DFT results

Formula	Space group	Case	Functional	Result	experimental value
hafnium tin sulfide (HfSnS₃)	Pnma, no. 62	at 600 kelvin	r2SCAN+rVV10	lattice thermal conductivity 1.0 W/(m K); isotopically pure lattice thermal conductivity 1.0 W/(m K); lattice thermal conductivity in 100 nm grains 0.86 W/(m K); lattice thermal diffusivity 0.60 mm²/s; isochoric heat capacity 1.71 MJ/(m³ K); heat capacity weighted anharmonic linewidth percent of frequency 6.4	-
Ca2PdO4	Pbam	at 600 K	r2SCAN	lattice thermal conductivity (a) 3.9 W/(m K); lattice thermal conductivity (b) 5.4 W/(m K); lattice thermal conductivity (c) 12 W/(m K)	-
FeSeS	Pmn2₁, no. 31	at 600 kelvin	r2SCAN	lattice thermal conductivity 12 W/(m K); isotopically pure lattice thermal conductivity 13 W/(m K); lattice thermal conductivity in 100 nm grains 9.2 W/(m K); lattice thermal diffusivity 4.7 mm²/s; isochoric heat capacity 2.67 MJ/(m³ K); heat capacity weighted anharmonic linewidth percent of frequency 0.60	-
lanthanum(III) selenide	P2₁/m, no. 11	at 600 kelvin	r2SCAN+rVV10	lattice thermal conductivity (a) 1.1 W/(m K); lattice thermal conductivity (b) 1.5 W/(m K); lattice thermal conductivity (c) 0.98 W/(m K)	-
Ca-Mg-Sn compound CaMgSn	P4/nmm, no. 129	at 300 kelvin	r2SCAN	lattice thermal conductivity 4.4 W/(m K); isotopically pure lattice thermal conductivity 4.6 W/(m K); lattice thermal conductivity in 100 nm grains 3.0 W/(m K); lattice thermal diffusivity 3.0 mm²/s; isochoric heat capacity 1.44 MJ/(m³ K); heat capacity weighted anharmonic linewidth percent of frequency 1.2	-
Sr4OBr6	P63mc	at 600 K	r2SCAN+rVV10	lattice thermal conductivity 0.53 W/(m K); isotopically pure lattice thermal conductivity 0.53 W/(m K); lattice thermal conductivity in 100 nm grains 0.50 W/(m K); lattice thermal diffusivity 0.37 mm²/s; isochoric heat capacity 1.43 MJ/(m³ K); heat capacity weighted anharmonic linewidth percent of frequency 7.6	-
calcium iron fluoride (CaFeF₅)	P2₁/c, no. 14	at 300 kelvin	r2SCAN+U	lattice thermal conductivity (a) 1.7 W/(m K); lattice thermal conductivity (b) 1.9 W/(m K); lattice thermal conductivity (c) 1.9 W/(m K)	-
LaYZn₂As₂O₂	P4mm, no. 99	at 600 kelvin	r2SCAN	lattice thermal conductivity (a) 3.1 W/(m K); lattice thermal conductivity (b) 3.1 W/(m K); lattice thermal conductivity (c) 1.1 W/(m K)	-
BaCrSn2F8	P-1	at 300 K	r2SCAN+U+rVV10	lattice thermal conductivity (a) 1.6 W/(m K); lattice thermal conductivity (b) 1.3 W/(m K); lattice thermal conductivity (c) 1.4 W/(m K)	-
gadolinium copper oxide (GdCuO₂)	R3̄m, no. 166	at 300 kelvin	r2SCAN	lattice thermal conductivity 17 W/(m K); isotopically pure lattice thermal conductivity 17 W/(m K); lattice thermal conductivity in 100 nm grains 7.6 W/(m K); lattice thermal diffusivity 7.9 mm²/s; isochoric heat capacity 2.14 MJ/(m³ K); heat capacity weighted anharmonic linewidth percent of frequency 2.5	-
chalcopyrite zinc silicon arsenide	-	at 300 kelvin	r2SCAN	lattice thermal conductivity (a) 23 W/(m K); lattice thermal conductivity (b) 23 W/(m K); lattice thermal conductivity (c) 21 W/(m K)	thermal conductivity = 14 W/(m K) (300 K), thermal conductivity = 14 W/(m K) (298 K)
KHoP₄O₁₂	C2/c, no. 15	at 300 kelvin	r2SCAN	lattice thermal conductivity (a) 1.5 W/(m K); lattice thermal conductivity (b) 1.2 W/(m K); lattice thermal conductivity (c) 1.3 W/(m K)	-
Ba₄Te₃Se	Cmmm, no. 65	at 300 kelvin	r2SCAN+rVV10	lattice thermal conductivity (a) 4.9 W/(m K); lattice thermal conductivity (b) 4.4 W/(m K); lattice thermal conductivity (c) 5.1 W/(m K)	-
potassium beryllium oxide (K₄Be₃O₅)	C2/c, no. 15	at 300 kelvin	r2SCAN	lattice thermal conductivity 1.7 W/(m K); isotopically pure lattice thermal conductivity 1.7 W/(m K); lattice thermal conductivity in 100 nm grains 1.6 W/(m K); lattice thermal diffusivity 0.82 mm²/s; isochoric heat capacity 2.08 MJ/(m³ K); heat capacity weighted anharmonic linewidth percent of frequency 6.8	-
PtSiSb	Pbca, no. 61	at 600 kelvin	r2SCAN	lattice thermal conductivity (a) 9.4 W/(m K); lattice thermal conductivity (b) 7.1 W/(m K); lattice thermal conductivity (c) 5.5 W/(m K)	-
magnesium aluminum tantalum nitride (Mg₂AlTaN₄)	Pmn2₁, no. 31	at 600 kelvin	r2SCAN	lattice thermal conductivity (a) 22 W/(m K); lattice thermal conductivity (b) 18 W/(m K); lattice thermal conductivity (c) 21 W/(m K)	-
thorium silver phosphide (ThAg₂P₂)	P3̄m1, no. 164	at 600 kelvin	r2SCAN	lattice thermal conductivity (a) 1.3 W/(m K); lattice thermal conductivity (b) 1.3 W/(m K); lattice thermal conductivity (c) 0.99 W/(m K)	-
MgB₂C₂	Cmce, no. 64	at 300 kelvin	r2SCAN	lattice thermal conductivity (a) 30 W/(m K); lattice thermal conductivity (b) 36 W/(m K); lattice thermal conductivity (c) 11 W/(m K)	-
rubidium thulium sulfide (RbTmS₂)	R3̄m, no. 166	at 600 kelvin	r2SCAN+rVV10	lattice thermal conductivity (a) 2.6 W/(m K); lattice thermal conductivity (b) 2.6 W/(m K); lattice thermal conductivity (c) 1.5 W/(m K)	-
MgMnGe₂O₆	C2/c, no. 15	at 600 kelvin	r2SCAN+U	lattice thermal conductivity (a) 3.4 W/(m K); lattice thermal conductivity (b) 3.0 W/(m K); lattice thermal conductivity (c) 4.7 W/(m K)	-
copper(II) hexafluoroarsenate	P1̄, no. 2	at 300 kelvin	r2SCAN+rVV10	lattice thermal conductivity 1.5 W/(m K); isotopically pure lattice thermal conductivity 1.5 W/(m K); lattice thermal conductivity in 100 nm grains 1.4 W/(m K); lattice thermal diffusivity 0.56 mm²/s; isochoric heat capacity 2.74 MJ/(m³ K); heat capacity weighted anharmonic linewidth percent of frequency 3.2	-
Ba₃Se₂S	Immm, no. 71	at 600 kelvin	r2SCAN+rVV10	lattice thermal conductivity 2.5 W/(m K); isotopically pure lattice thermal conductivity 2.5 W/(m K); lattice thermal conductivity in 100 nm grains 1.9 W/(m K); lattice thermal diffusivity 2.1 mm²/s; isochoric heat capacity 1.18 MJ/(m³ K); heat capacity weighted anharmonic linewidth percent of frequency 4.0	-
strontium manganese oxide (Sr₇Mn₄O₁₅)	P2₁/c, no. 14	at 600 kelvin	r2SCAN+U	lattice thermal conductivity (a) 1.1 W/(m K); lattice thermal conductivity (b) 1.2 W/(m K); lattice thermal conductivity (c) 1.4 W/(m K)	-
MgCd₂Se₂S	Cmc2₁, no. 36	at 300 kelvin	r2SCAN+rVV10	lattice thermal conductivity (a) 3.8 W/(m K); lattice thermal conductivity (b) 4.1 W/(m K); lattice thermal conductivity (c) 4.4 W/(m K)	-
defect wurtzite C₂HN₃	-	at 300 kelvin	r2SCAN	lattice thermal conductivity (a) 160 W/(m K); lattice thermal conductivity (b) 160 W/(m K); lattice thermal conductivity (c) 190 W/(m K)	-
cesium nickel chloride	P6₃/mmc, no. 194	at 300 kelvin	r2SCAN+U+rVV10	lattice thermal conductivity 1.9 W/(m K); isotopically pure lattice thermal conductivity 2.0 W/(m K); lattice thermal conductivity in 100 nm grains 1.7 W/(m K); lattice thermal diffusivity 1.3 mm²/s; isochoric heat capacity 1.52 MJ/(m³ K); heat capacity weighted anharmonic linewidth percent of frequency 3.3	-
barium silver thorium selenide (Ba₂Ag₂ThSe₅)	C2/m, no. 12	at 300 kelvin	r2SCAN+rVV10	lattice thermal conductivity 1.0 W/(m K); isotopically pure lattice thermal conductivity 1.0 W/(m K); lattice thermal conductivity in 100 nm grains 0.80 W/(m K); lattice thermal diffusivity 0.74 mm²/s; isochoric heat capacity 1.41 MJ/(m³ K); heat capacity weighted anharmonic linewidth percent of frequency 3.8	-
strontium magnesium ruthenium oxide (Sr₁₀MgRu₄O₂₀)	I4/m, no. 87	at 300 kelvin	r2SCAN	lattice thermal conductivity (a) 3.9 W/(m K); lattice thermal conductivity (b) 3.9 W/(m K); lattice thermal conductivity (c) 3.4 W/(m K)	-
cobalt orthovanadate	Cmc2₁, no. 36	at 300 kelvin	r2SCAN+U	lattice thermal conductivity (a) 6.7 W/(m K); lattice thermal conductivity (b) 5.9 W/(m K); lattice thermal conductivity (c) 7.7 W/(m K)	-
aluminum chromium sulfide (AlCrS₃)	Pnma, no. 62	at 600 kelvin	r2SCAN	lattice thermal conductivity (a) 5.2 W/(m K); lattice thermal conductivity (b) 20 W/(m K); lattice thermal conductivity (c) 5.5 W/(m K)	-
beta-Ca2SiO4	P21/c	at 600 K	r2SCAN	lattice thermal conductivity 1.9 W/(m K); isotopically pure lattice thermal conductivity 1.9 W/(m K); lattice thermal conductivity in 100 nm grains 1.8 W/(m K); lattice thermal diffusivity 0.62 mm²/s; isochoric heat capacity 3.05 MJ/(m³ K); heat capacity weighted anharmonic linewidth percent of frequency 6.1	-
Mg4B6O12S	I-43m	at 300 K	r2SCAN	lattice thermal conductivity 18 W/(m K); isotopically pure lattice thermal conductivity 18 W/(m K); lattice thermal conductivity in 100 nm grains 8.9 W/(m K); lattice thermal diffusivity 7.6 mm²/s; isochoric heat capacity 2.33 MJ/(m³ K); heat capacity weighted anharmonic linewidth percent of frequency 0.98	-